crystal, space group, system, method, remark, result, experiment
inverse spinel MgFe2O4, Imma, -, revTPSS, -, cell volume per atom 10.5 Å3/atom, MgFe2O4 (P4122): volume = 9.98 Å³/atom (diffraction)
ZnS(110) (F-43m) on top of MgTe(11-20) (P6_3mc), -, -, r2SCAN+rVV10, -, work of separation W_sep 0.346 J/m²; d_min (film–substrate) 2.49 Å; interfacial dipole -0.0169 eV, -
Ba3Ag4In2, C2/m, -, r2SCAN meta-GGA, -, 450 nm reflectance 49 %; 550 nm reflectance 55 %; 633 nm reflectance 61 %; 650 nm reflectance 61 %, -
TlVO(SO4)2, P2_12_12_1, "substitutional F on the O site (F_O), site 4a at 0.21 0.23 0.62", r2SCAN with HSE06 band edges, further charges may be stable, E(+1/0) - E_VBM 1.65 eV; E_CBM - E(+1/0) 1.07 eV, -
Li2CuF5, C2/c, -, r2SCAN meta-GGA, -, E_hull 5 meV per atom; cohesive energy of the solid 3.87 eV atom⁻¹; density ρ 3.56 g cm⁻³, -
MgZnTe2, P3m1, -, r2SCAN and r2SCAN+rVV10, signs depend on the cell's orientation, ionic contribution to the electro-optic coefficient r33 0.05 pm/V; ionic contribution to the electro-optic coefficient r22 0.15 pm/V; ionic contribution to the electro-optic coefficient r13 0.24 pm/V; ionic contribution to the electro-optic coefficient r51 -0.04 pm/V, -
(HfO2)0.54(SiO2)0.24(SrO)0.11(ZrO2)0.11 glass, -, -, r2SCAN+rVV10, a learned potential made the glass, density ρ 6.69 g cm⁻³, -
MoRh2, Pnma, -, r2SCAN meta-GGA, -, majority-minus-minority spin polarisation of the current 0.00 %; min. plasma freq. over all directions 3.36 eV; largest principal value of the plasma frequency tensor 4.51 eV; ρλ figure of merit 13.4 10⁻¹⁶ Ω m²; ρ0λ along the optimal transport axis 10.7 10⁻¹⁶ Ω m²; product of bulk resistivity and mean free path along the least favourable axis 16.2 10⁻¹⁶ Ω m², -
ScGa2RhO6, P2_1/m, carriers: electrons, "HSE06 with spin-orbit coupling where it matters, at 300 K", -, HSE06 electron DOS mass 3.23 mₑ, -
Co2FeAl(100) (Fm-3m) contact to AgCuS(010) (Cmcm), -, -, r2SCAN+rVV10 with HSE06 band edges, this method failed a lab check: a barrier's change between two metals on one substrate, Schottky barrier Φn 0.378 eV; Schottky barrier Φp 0.751 eV, -
Ga3AlP2As2, R3m, +2% biaxial strain in the (11-20) plane, r2SCAN meta-GGA, -, calculated band gap 1.27 eV, -
GaRh3, I4/mmm, -, optB88-vdW, -, E_f -0.30 eV atom⁻¹, -